Simulation summary

Task: estimate the PBEsol result for Mg3Zn3GeS8 (C2/m) (remark: without LO-TO splitting).
Answer: highest zone-center phonon frequency 340 cm-1

Q: What does SevenNet-0+D3(BJ) (machine-learned potential) give for chalcopyrite Sb2SnZn (+1.5% biaxial strain in the (110) plane) (remark: without LO-TO splitting)?
A: The highest zone-center phonon frequency is 190 cm-1.

Task: estimate the r²SCAN result for ScInN2 (R3m) (remark: without LO-TO splitting).
Answer: highest zone-center phonon frequency 644 cm-1

Q: What does r²SCAN give for orthorhombic AgCaLaS3 (Cmcm, orthorhombic) (remark: has imaginary modes; without LO-TO splitting)?
A: The highest zone-center phonon frequency is 285 cm-1.

Q: What does r2SCAN+rVV10 give for orthorhombic O7STe2 (Pmn2_1, orthorhombic) (remark: without LO-TO splitting)?
A: The highest zone-center phonon frequency is 1176 cm-1.

Q: What does PET-MAD-S 1.6 (machine-learned potential) give for tetragonal HfInZnZr (I4/mmm, tetragonal) (at 10 GPa) (remark: without LO-TO splitting)?
A: The highest zone-center phonon frequency is 235 cm-1.

Task: estimate the PBEsol result for cubic AsMgPt (F-43m, cubic) (remark: without LO-TO splitting).
Answer: highest zone-center phonon frequency 265 cm-1

Task: estimate the PET-OMAD-S (machine-learned potential) result for CdScAu2Si2 (P-6m2) (remark: without LO-TO splitting).
Answer: highest zone-center phonon frequency 327 cm-1

Q: What does PBEsol give for GaBAs2 (P-4m2) (remark: without LO-TO splitting)?
A: The highest zone-center phonon frequency is 607 cm-1.

Q: What does MACE-MPA-0+D3(BJ) (machine-learned potential) give for monoclinic Cl6GdIn (C2/c, monoclinic) (remark: without LO-TO splitting)?
A: The highest zone-center phonon frequency is 269 cm-1.

Q: What does rVV10 give for galena (PbS) (Fm-3m, cubic) (+1.5% uniaxial strain along [110]) (remark: without LO-TO splitting)?
A: The highest zone-center phonon frequency is 62 cm-1.
Experimentally, unstrained PbS (Fm-3m) has a highest zone-centre phonon of 65 cm⁻¹ (at 300 K).

Q: What does PBEsol give for rhombohedral STa (R-3m, rhombohedral) (remark: without LO-TO splitting)?
A: The highest zone-center phonon frequency is 188 cm-1.

Task: estimate the PET-MAD-S 1.6 (machine-learned potential) result for trigonal AsB3PSb (P3m1, trigonal) (at 8 GPa) (remark: without LO-TO splitting).
Answer: highest zone-center phonon frequency 838 cm-1

Task: estimate the GAM result for stannite Ag2CdSe4Sn (remark: without LO-TO splitting).
Answer: highest zone-center phonon frequency 203 cm-1

Q: What does PET-OMat-S (machine-learned potential) give for tetragonal CoIrW2 (P4/mmm, tetragonal) (remark: without LO-TO splitting)?
A: The highest zone-center phonon frequency is 229 cm-1.

Q: What does r²SCAN give for Al5P4Sb (Imm2) (remark: without LO-TO splitting)?
A: The highest zone-center phonon frequency is 445 cm-1.

Task: estimate the HSE06 result for monoclinic Al3InN3Sb (Pm, monoclinic) (remark: without LO-TO splitting).
Answer: highest zone-center phonon frequency 769 cm-1

Task: estimate the r²SCAN result for orthorhombic Mg3N4W (Pmn2_1, orthorhombic) (remark: without LO-TO splitting).
Answer: highest zone-center phonon frequency 917 cm-1

Task: estimate the MACE-MPA-0 (machine-learned potential) result for tetragonal AgAuIn6Ti8 (I4/mmm, tetragonal) (remark: without LO-TO splitting).
Answer: highest zone-center phonon frequency 209 cm-1

Q: What does PBEsol give for rhombohedral B2MgO6Si (R-3, rhombohedral) (remark: without LO-TO splitting)?
A: The highest zone-center phonon frequency is 1246 cm-1.

Q: What does SevenNet-l3i5+D3(BJ) (machine-learned potential) give for cubic Al2CaO4 (Fd-3m, cubic) (remark: without LO-TO splitting)?
A: The highest zone-center phonon frequency is 759 cm-1.

Task: estimate the rVV10 result for rhombohedral AlGaLa2 (R3m, rhombohedral) (remark: without LO-TO splitting).
Answer: highest zone-center phonon frequency 253 cm-1

Task: estimate the PBEsol result for orthorhombic Ga2MgO4 (Cmcm, orthorhombic) (on the lattice of MgAl2O4) (remark: without LO-TO splitting).
Answer: highest zone-center phonon frequency 783 cm-1
In experiments on unstrained Ga2MgO4 (alloy, Fd-3m), the highest zone-centre phonon is 752.2 cm⁻¹ (Raman).

Q: What does MACE-MPA-0 (machine-learned potential) give for Rb3InP2 (Ibam) (remark: without LO-TO splitting)?
A: The highest zone-center phonon frequency is 253 cm-1.